DFT results

* purple plague (AuAl$_{2}$), at 5 GPa: RPBE calculated VBM–CBM gap 0.00 eV [experiment: AuAl2 (Fm-3m) at ambient pressure: band gap = 0 eV (a metal, no gap)]
* orthorhombic perovskite strontium hafnate in Pnma, orthorhombic: r²SCAN calculated VBM–CBM gap 4.77 eV [experiment: SrHfO3 (Pnma): band gap = 6.1 eV (film, spectroscopic ellipsometry)]
* CaAgPb in P6$_{3}$/mmc, hexagonal: r²SCAN calculated VBM–CBM gap 0.00 eV
* rubidium magnesium phosphate in Pna2$_{1}$, orthorhombic: HSE calculated VBM–CBM gap 6.42 eV
* Sc$_{4}$N$_{2}$S$_{3}$ in C2/c, monoclinic: DD-r²SCANH calculated VBM–CBM gap 2.45 eV
* wurtzite ZnTe in P63mc: GLLB-SC calculated VBM–CBM gap 1.79 eV [experiment: ZnTe (P63mc): band gap = 2.3 eV (nanostructure, micro-photoluminescence of single nanowires at room temperature)]
* Ba[BO(OH)$_{2}$]$_{2}$ in C2/m, monoclinic: HSE calculated VBM–CBM gap 6.74 eV
* HfZrSe$_{4}$ in P2/m, monoclinic: HSE calculated VBM–CBM gap 1.03 eV
* cadmium sulphide in R3m, rhombohedral: GGA-PBE calculated VBM–CBM gap 0.31 eV [experiment: CdS (greenockite, P63mc): band gap = 2.4 eV]
* SnSi$_{4}$C$_{3}$Ge$_{2}$ in R3m, rhombohedral, at 3 GPa: GFN1-xTB (tight binding) calculated VBM–CBM gap 0.00 eV
* rock-salt magnesium sulphide in Fm-3m, cubic, +1.5% shear strain between [110] and [001]: GW (G0W0 from PBE) calculated VBM–CBM gap 4.12 eV
* Si2N2O in Cmc21, at 12 GPa: GW (G0W0 from PBE) calculated VBM–CBM gap 7.72 eV